DFT results

According to r2SCAN+SOC, Ga1 Re3 (Pm-3n) has a density of states within about 0.2 eV of the Fermi energy of 0.668 states/eV per atom. According to r²SCAN, Nb1 O5 P1 (P4_2/mbc) has a theoretical E_g of 4.00 eV. At the HSE level, NaCrH4 (P21/c) shows a theoretical E_g of 2.56 eV. At the GGA-PBEsol level, Al1 Li1 Lu4 Se8 (F-43m) (-1.2% isotropic strain within the (110) plane) shows a reciprocal of the direction-averaged inverse hole effective mass of 0.377 m_0, an E(ε) − E(0) of 1.974 meV per atom and a mean in-plane stress (negative in compression) of -1.028 GPa. According to r²SCAN, Ba1 Cu1 Ge1 (P6_3/mmc) has a volume per atom of 26.0 Å³/atom. According to GGA-PBE, MgZnTe2 (P-4m2) has a total (electronic + ionic) dielectric constant of 10.0. At the r²SCAN level, Ca2 Li2 O3 (R-3m) shows a mass density of 2.96 g cm⁻³, a formation energy ΔE_cp relative to the most competing phases of 13 meV per atom and a cohesive energy (E_coh) of 4.94 eV atom⁻¹. At the PBE level, NbN on nitride planes Al·Al·Al·Al·Al·Al·In·Al·Al·Al·Al on GaN at +0% strain (remark: planes in order from the GaN) shows a sheet density of 8.35 10¹²/cm², a buckling of the flattest nitride plane of 0.58 Å, a 2D electron gas depth of 14.3 Å and a subband splitting ΔE of 0.331 eV. According to HSE, orthorhombic CaHfO3 (Pnma) has a theoretical E_g of 6.15 eV. At the PBE force theorem, Monte Carlo level, Cu1 Fe1 Mn2 Pd6 (I-4m2) (transition: Néel) shows an AFM transition temperature T_N from force-theorem J_ij of 427 K. At the r2SCAN+rVV10 level, Bi1 Cs2 Tl1 (Fm-3m) shows a min. optical phonon freq. of -30 cm-1 and a highest zone-centre phonon wavenumber with the longitudinal-optical (LO) correction of 76 cm-1. At the r2SCAN+rVV10 level, As3 Tl1 Zn4 (P4/mmm) shows a mass density of 6.82 g cm⁻³, a formation energy ΔE_cp relative to the most competing phases of 15 meV per atom and a cohesive energy (E_coh) of 2.45 eV atom⁻¹. At the PET-OMat-S (machine-learned potential) level, ordered W0.5Mo0.5N (P3m1) shows a lowest zone-centre optic mode frequency (negative when imaginary) of 84.39 cm-1. According to r²SCAN, GdTaRu4Si3 (P4/nmm) has a volume per atom of 15.6 Å³/atom. According to HSE, K1 P2 S6 Sb1 (P2_1) has a theoretical smallest direct band-gap energy E_g,dir of 3.25 eV. When K1 P2 S6 Sb1 (P21) is measured, the optical gap is 2.9 eV (give or take 0.1, at room temperature, by diffuse reflectance, on a powder). According to GGA-PBEsol, Al1 Ga1 O3 (R3c) (+2% isotropic strain within the (11-20) plane) has a total (electronic + ionic) dielectric constant of 13.5.